Calculated properties

We ran DFT-r2SCAN on HfNi₂B₄ (Immm, No. 71) and found that its mean atomic volume is 8.9 Å^3/atom. When Mg₂Cu₄Al₃ (Cmce, No. 64) is calculated with DFT-r2SCAN, the mean atomic volume is 15.0 Å^3/atom. We ran r²SCAN+rVV10 on AgAlGe2Se4 (P21/c) and found that its mean atomic volume is 24.3 Å^3/atom. When HfVO₄ (C2/m, No. 12) (+2.4% isotropic strain within the (001) plane) is calculated with DFT-r2SCAN, the mean atomic volume is 13.4 Å^3/atom. When Rb₂HgO₂ (I4/mmm, No. 139) (-3% isotropic strain within the (110) plane) is calculated with DFT-PBEsol, the mean atomic volume is 23.1 Å^3/atom. When unstrained Rb2HgO2 (I4/mmm) is measured, the volume is 24.39 Å³/atom (diffraction). When Cs₃FeBr₅ (I4/mcm, No. 140) is calculated with DFT-r2SCAN, the mean atomic volume is 39.8 Å^3/atom. We ran HSE06+D3 on 2H-SnS₂ (P3̄m1, No. 164) and found that its mean atomic volume is 23.4 Å^3/atom. We ran DFT-r2SCAN on Na₂DyTcO₆ (P2₁/c, No. 14) and found that its mean atomic volume is 12.5 Å^3/atom. We ran DFT-r2SCAN on SrAlC₂ (C2/m, No. 12) and found that its mean atomic volume is 15.6 Å^3/atom. When RbLiNpS₃ (Cmcm, No. 63) is calculated with r²SCAN+rVV10, the mean atomic volume is 25.0 Å^3/atom. When TiIrCoCu (Pmmm, No. 47) is calculated with DFT-PBEsol, the mean atomic volume is 12.5 Å^3/atom. When rocksaline MgMoN₂ (-1% strain applied along the [0001] axis) is calculated with DFT-PBEsol, the mean atomic volume is 9.5 Å^3/atom. Experimentally, unstrained MgMoN2 (P63/mmc) has a volume of 9.68 Å³/atom (298 K, diffraction). When C₁₃H₆F₃I₂N (P2₁2₁2₁, No. 19) (P = 6 GPa) is calculated with r²SCAN+D3(BJ) (remark: doubtful: the cell isn't fully relaxed), the mean atomic volume is 10.7 Å^3/atom. Experiment gives C13H6F3I2N (P212121) at ambient pressure a volume of 13.91 Å³/atom (120 K, diffraction). When ordered Ge₀.₅Si₃.₅C (R3m, No. 160) (P = 2 GPa) is calculated with HSE12s, the mean atomic volume is 15.9 Å^3/atom. When NaSc2Mg2B6 (P-6m2) is calculated with r²SCAN+rVV10, the mean atomic volume is 12.6 Å^3/atom. We ran r²SCAN+rVV10 on Ga₁₇As₁₅ (I4̄3m, No. 217) and found that its mean atomic volume is 22.6 Å^3/atom.